Computed values

Task: estimate the r²SCAN result for Ni₂BiS [I4̄2d].
Answer: energy above hull 84 meV/atom, cohesive energy 3.83 eV/atom, states at Fermi level 0.31 per eV per atom, unenhanced Sommerfeld coefficient 2.88 mJ/(mol K²), density 8.26 g/cm³ and formation energy with spin-orbit coupling -0.181 eV/atom

Task: estimate the r²SCAN result for 2H-CaGe₂.
Answer: energy above hull 0.0 meV/atom, cohesive energy 3.84 eV/atom, states at Fermi level 0.09 per eV per atom, unenhanced Sommerfeld coefficient 0.66 mJ/(mol K²) and density 4.38 g/cm³

Task: estimate the r²SCAN result for Sr₂CaPd₇Pt₂ [R3̄m].
Answer: energy above hull 95 meV/atom, cohesive energy 4.35 eV/atom, states at Fermi level 0.81 per eV per atom, unenhanced Sommerfeld coefficient 22.8 mJ/(mol K²), density 9.80 g/cm³ and formation energy with spin-orbit coupling -0.530 eV/atom

Task: estimate the r²SCAN result for SbNO [I2₁2₁2₁].
Answer: lowest optical phonon at the zone centre (negative if imaginary) 143.8 cm⁻¹, heat capacity at constant pressure at 300 K 55.53 J/(mol K) and entropy at 298.15 K 69.36 J/(mol K)

Task: estimate the r²SCAN result for Ti₂MnRh [P4/mmm].
Answer: energy above hull 0.0 meV/atom, cohesive energy 5.09 eV/atom, states at Fermi level 0.19 per eV per atom, unenhanced Sommerfeld coefficient 1.80 mJ/(mol K²) and density 7.65 g/cm³

Q: What does r²SCAN, harmonic, at constant volume give for YNbGe [P4/nmm]?
A: The harmonic heat capacity at 298 K by r2SCAN is 70.5 J/(mol K).

Task: estimate the self-consistent phonons (a learned potential corrected by r²SCAN+rVV10, on DFT's structure as the potential relaxed it when warm) result for Zn4BeS5 [I-4m2] (temperature: 300).
Answer: vibrational free energy at 300 K by SCPH in a potential corrected to r2SCAN 6.3 meV per atom, vibrational entropy at 300 K by SCPH in a potential corrected to r2SCAN 264 J/(mol K), temperature from which it is stable by SCPH in a potential corrected to r2SCAN 0.0 K and anharmonicity σ, without zero-point motion, at 300 K by SCPH in a potential corrected to r2SCAN 0.22

Task: estimate the r²SCAN result for CaCu5-type GdFe₅.
Answer: energy above hull 4 meV/atom, cohesive energy 4.55 eV/atom, states at Fermi level 0.72 per eV per atom, unenhanced Sommerfeld coefficient 10.20 mJ/(mol K²) and density 7.98 g/cm³

Q: What does PBEsol+DMFT give for VHf₃S₄Te₄ [P3m1] ([112̄0], [0001] shear strain component = +3.6%)?
A: The electronic heat capacity coefficient γ is 20.81 mJ/(mol K²).

Q: What does r²SCAN+U+rVV10 give for AgMoBr₆ [R3̄]?
A: The energy above hull is 89 meV/atom, the states at Fermi level is 0.62 per eV per atom, the unenhanced Sommerfeld coefficient is 11.68 mJ/(mol K²) and the density is 5.31 g/cm³.

Task: estimate the PBEsol+DMFT result for Co₂PdPtMn₈ [C2/m] (lattice parameters set to Co₂PdPtNi₈ values).
Answer: electronic heat capacity coefficient γ 112.06 mJ/(mol K²)

Task: estimate the r²SCAN, harmonic result for La₂SnSb [R3̄m].
Answer: ratio of the lowest phonon gap's upper edge to its lower (1 if there is no gap) by r2SCAN 1, zero-point energy by r2SCAN 18.0 meV per atom and vibrational entropy at 298 K by r2SCAN 182.8 J/(mol K)

Q: What does PBEsol+DMFT give for TiAl [Pnma]?
A: The electronic heat capacity coefficient γ is 3.866 mJ/(mol K²).

Q: What does r²SCAN give for La₂Ni₃RhSb₄ [P4̄m2]?
A: The energy above hull is 14 meV/atom, the cohesive energy is 4.52 eV/atom, the states at Fermi level is 0.50 per eV per atom, the unenhanced Sommerfeld coefficient is 11.8 mJ/(mol K²), the density is 8.39 g/cm³ and the formation energy with spin-orbit coupling is -0.775 eV/atom.

Task: estimate the r²SCAN+U result for Ba₂CoNbO₆ [I4/mmm].
Answer: vibrational entropy (50 K) 16 J/(mol K), vibrational entropy (100 K) 61 J/(mol K), vibrational entropy (200 K) 154 J/(mol K), vibrational entropy (298 K) 230 J/(mol K), vibrational entropy (600 K) 386 J/(mol K) and vibrational entropy (1000 K) 509 J/(mol K)

Task: estimate the r²SCAN result for Ti₄GaN₂ [Cmcm].
Answer: energy above hull 31 meV/atom, cohesive energy 5.83 eV/atom, states at Fermi level 0.43 per eV per atom, unenhanced Sommerfeld coefficient 7.14 mJ/(mol K²) and density 5.56 g/cm³

Q: What does r²SCAN give for Ba2Pd8P [Amm2]?
A: The energy above hull is 0.0 meV/atom, the cohesive energy is 4.25 eV/atom, the states at Fermi level is 0.44 per eV per atom, the unenhanced Sommerfeld coefficient is 11.4 mJ/(mol K²) and the density is 8.97 g/cm³.

Q: What does r²SCAN give for LaRhPtSn₂ [P4/nmm]?
A: The energy above hull is 0.0 meV/atom, the cohesive energy is 5.24 eV/atom, the states at Fermi level is 0.46 per eV per atom, the unenhanced Sommerfeld coefficient is 5.40 mJ/(mol K²), the density is 10.08 g/cm³ and the formation energy with spin-orbit coupling is -0.911 eV/atom.

Task: estimate the r²SCAN result for Y6Ag2In [Immm].
Answer: energy above hull 37 meV/atom, cohesive energy 3.93 eV/atom, states at Fermi level 0.91 per eV per atom, unenhanced Sommerfeld coefficient 19.35 mJ/(mol K²) and density 5.62 g/cm³

Q: What does r²SCAN+rVV10 give for Ca₂Ga₂Se₂S₃ [P3̄m1]?
A: The isochoric heat capacity (50 K) is 54.0 J/(mol K), the isochoric heat capacity (100 K) is 126.9 J/(mol K), the isochoric heat capacity (200 K) is 188.1 J/(mol K), the isochoric heat capacity (298 K) is 206.1 J/(mol K), the isochoric heat capacity (600 K) is 219.6 J/(mol K) and the isochoric heat capacity (1000 K) is 222.3 J/(mol K).

Task: estimate the r²SCAN result for La₆SnGe₂ [Immm].
Answer: energy above hull 68 meV/atom, cohesive energy 4.55 eV/atom, states at Fermi level 0.73 per eV per atom, unenhanced Sommerfeld coefficient 15.57 mJ/(mol K²), density 6.39 g/cm³ and formation energy with spin-orbit coupling -0.703 eV/atom

Task: estimate the r²SCAN result for ordered Ta₀.₅Nb₀.₅Ga [Pmc2₁].
Answer: energy above hull 70 meV/atom, cohesive energy 5.34 eV/atom, states at Fermi level 0.18 per eV per atom, unenhanced Sommerfeld coefficient 0.86 mJ/(mol K²), density 10.47 g/cm³ and formation energy with spin-orbit coupling -0.330 eV/atom

Q: What does r²SCAN give for Cu₂Cr₃SnS₈ [R3̄m]?
A: The isochoric heat capacity (50 K) is 56 J/(mol K), the isochoric heat capacity (100 K) is 160 J/(mol K), the isochoric heat capacity (200 K) is 274 J/(mol K), the isochoric heat capacity (298 K) is 311 J/(mol K), the isochoric heat capacity (600 K) is 339 J/(mol K) and the isochoric heat capacity (1000 K) is 346 J/(mol K).

Q: What does r²SCAN give for MnRu₄Al₃ [P4/mmm]?
A: The energy above hull is 0.0 meV/atom, the cohesive energy is 5.51 eV/atom, the states at Fermi level is 0.54 per eV per atom, the unenhanced Sommerfeld coefficient is 10.16 mJ/(mol K²) and the density is 8.50 g/cm³.

Q: What does r²SCAN+rVV10 give for CdAlSbTe [R3m]?
A: The isochoric heat capacity (50 K) is 41.2 J/(mol K), the isochoric heat capacity (100 K) is 68.4 J/(mol K), the isochoric heat capacity (200 K) is 88.4 J/(mol K), the isochoric heat capacity (298 K) is 94.0 J/(mol K), the isochoric heat capacity (600 K) is 98.4 J/(mol K) and the isochoric heat capacity (1000 K) is 99.2 J/(mol K).

Task: estimate the PBEsol result for corundum-type Ga₂O₃.
Answer: mean linear thermal expansion coefficient at 300 K 6.997 10⁻⁶/K, mean Grüneisen parameter at 300 K 1.425, heat capacity at constant pressure at 300 K 94.90 J/(mol K) and entropy at 298.15 K 84.20 J/(mol K)
In experiments on it, the linear thermal expansion coefficient is 11 10⁻⁶/K (α (corundum), powder, along c). In experiments on Ga2O3 (C2/m), the standard entropy is 85 J/(mol K) (298.15 K, evaluated compilation). In experiments on Ga2O3 (rhombic), the heat capacity is 92.1 J/(mol K) (298 K).

Q: What does r²SCAN give for Cr₂MnZn [P4mm]?
A: The energy above hull is 44 meV/atom, the cohesive energy is 2.93 eV/atom, the states at Fermi level is 0.59 per eV per atom, the unenhanced Sommerfeld coefficient is 5.60 mJ/(mol K²) and the density is 6.62 g/cm³.

Q: What does r²SCAN give for NiCu₂Pt [P4/mmm]?
A: The lowest optical phonon at the zone centre (negative if imaginary) is 135.4 cm⁻¹, the mean linear thermal expansion coefficient at 300 K is 11.48 10⁻⁶/K, the mean Grüneisen parameter at 300 K is 2.139, the heat capacity at constant pressure at 300 K is 98.96 J/(mol K) and the entropy at 298.15 K is 134.88 J/(mol K).

Q: What does r²SCAN give for PdCu₂Zn₃ [P4/mmm]?
A: The energy above hull is 16 meV/atom, the cohesive energy is 2.97 eV/atom, the states at Fermi level is 0.29 per eV per atom, the unenhanced Sommerfeld coefficient is 4.08 mJ/(mol K²) and the density is 9.17 g/cm³.

Task: estimate the r²SCAN result for YScO₂S [P4mm].
Answer: vibrational entropy (50 K) 6.0 J/(mol K), vibrational entropy (100 K) 25.5 J/(mol K), vibrational entropy (200 K) 69.5 J/(mol K), vibrational entropy (298 K) 106.5 J/(mol K), vibrational entropy (600 K) 184.0 J/(mol K) and vibrational entropy (1000 K) 245.5 J/(mol K)

Task: estimate the r²SCAN result for CuAg₂Zn₅ [I4/mmm].
Answer: energy above hull 34 meV/atom, cohesive energy 2.17 eV/atom, states at Fermi level 0.21 per eV per atom, unenhanced Sommerfeld coefficient 4.00 mJ/(mol K²) and density 8.77 g/cm³

Q: What does PBEsol give for MgCu2SiTe4 [I-42m]?
A: The lowest optical phonon at the zone centre (negative if imaginary) is 42.91 cm⁻¹, the mean linear thermal expansion coefficient at 300 K is 6.317 10⁻⁶/K, the mean Grüneisen parameter at 300 K is 0.719, the heat capacity at constant pressure at 300 K is 188.88 J/(mol K) and the entropy at 298.15 K is 309.68 J/(mol K).